- orthorhombic Nb8AsP7 (space group Cmm2, #35): DFT-PBEsol mean atomic volume 15.8 Å3/atom
- Ca3PdAl3Ge2 (space group P-62m): MACE-MPA-0 (machine-learned potential) mean atomic volume 20.8 Å3/atom
- BeTe (space group P42/mnm), +1% uniaxial strain along [110]: DFT-r2SCAN mean atomic volume 23.9 Å3/atom
- rhombohedral Sb4Te3 (space group R-3m, #166), -1.5% uniaxial strain along [11-20]: LDA+SOC mean atomic volume 30.2 Å3/atom
- rhombohedral Cd2Hg2Se3Te (space group R3m, #160): SOGGA mean atomic volume 29.7 Å3/atom
- Ba2SrMgAg2 (space group I4/mmm): DFT-r2SCAN mean atomic volume 34.9 Å3/atom
- orthorhombic Ta2AlSn3 intermetallic (space group Fmm2, #42): PET-OMat-S (machine-learned potential) mean atomic volume 22.7 Å3/atom
- monoclinic Sm(OH)2Br (space group P2_1/m, #11): r2SCAN+rVV10 mean atomic volume 12.8 Å3/atom
- monoclinic Ag2Al2S3Te (space group C2, #5), -0.8% uniaxial strain along [001]: MS-PBEl mean atomic volume 23.7 Å3/atom
- triclinic lithium titanium vanadium oxide (Li2TiV2O6) (space group P-1, #2): r2SCAN+U mean atomic volume 9.9 Å3/atom
- tetragonal vanadium nickel silicide (VNi2Si3) (space group P-4m2, #115): DFT-r2SCAN mean atomic volume 13.2 Å3/atom
- tetragonal CaGa4 intermetallic (space group I4/mmm, #139): MACE-MPA-0 (machine-learned potential) mean atomic volume 20.6 Å3/atom
- trigonal tantalum niobium molybdenum carbide (TaNb3Mo2C3) (space group P3m1, #156): DFT-r2SCAN mean atomic volume 13.5 Å3/atom
- triclinic thallium palladium fluoride (TlPdF6) (space group P-1, #2): r2SCAN+rVV10 mean atomic volume 13.6 Å3/atom
- Sb2Te3 (space group R-3c): DFT-r2SCAN mean atomic volume 36.3 Å3/atom [experiment: Sb2Te3 (R-3m): volume 31.24 Å³/atom (diffraction)]
- orthorhombic potassium silver oxide (K3Ag2O4) (space group Cmcm, #63): DFT-r2SCAN mean atomic volume 18.7 Å3/atom
- cubic Ta4GeSn3 (space group P-43m, #215): DFT-r2SCAN mean atomic volume 29.3 Å3/atom
- tetragonal Pb3Ti2O5F4 (space group I4/mmm, #139), at 16 GPa: DFT-PBEsol mean atomic volume 11.4 Å3/atom
- trigonal zirconium molybdenum sulfide (ZrMo2S8) (space group P-3m1, #164): DFT (LDA) mean atomic volume 23.3 Å3/atom
- orthorhombic La3GeS2 (space group Immm, #71): r2SCAN+rVV10 mean atomic volume 27.2 Å3/atom
- triclinic C11H10Br2O2 (space group P-1, #2): r2SCAN+rVV10 mean atomic volume 10.6 Å3/atom
- La4Ag2In5 (space group P2/m): DFT-r2SCAN mean atomic volume 28.0 Å3/atom
- In4AlP4Sb (space group Imm2), at 1 GPa: DFT-r2SCAN mean atomic volume 25.8 Å3/atom
- monoclinic K2TiSi6O15 (space group Cc, #9): DFT-r2SCAN mean atomic volume 13.8 Å3/atom [experiment: volume 13.73 Å³/atom (diffraction)]
- Cs2AgSiBr5Cl (space group I4mm): DFT-PBEsol mean atomic volume 29.4 Å3/atom
- Mg2InBi (space group P4/mmm): DFT-HSE06 mean atomic volume 25.1 Å3/atom
- C49 titanium disilicide (space group Cmcm, #63), no spin: DFT-r2SCAN mean atomic volume 14.2 Å3/atom [experiment: TiSi2 (Fddd): volume 14.14 Å³/atom (diffraction)]
- monoclinic B4N2AsP (space group Pm, #6): DFT-r2SCAN mean atomic volume 9.1 Å3/atom
- La3AlTiS7 (space group P63): DFT-r2SCAN mean atomic volume 23.2 Å3/atom
- γ-TiCu (space group P4/nmm, #129), +1.2% biaxial strain in the (100) plane: GAM mean atomic volume 15.0 Å3/atom [experiment: unstrained TiCu (P4/nmm): volume 14.22 Å³/atom (diffraction)]
- tetragonal SnGeSi2N4 (space group I-4, #82): PET-OMat-S (machine-learned potential) mean atomic volume 13.0 Å3/atom
- hcp Rh (space group P63/mmc), at 12 GPa: DFT-PBEsol mean atomic volume 13.1 Å3/atom [experiment: Rh (Fm-3m) at ambient pressure: volume 13.75 Å³/atom (diffraction)]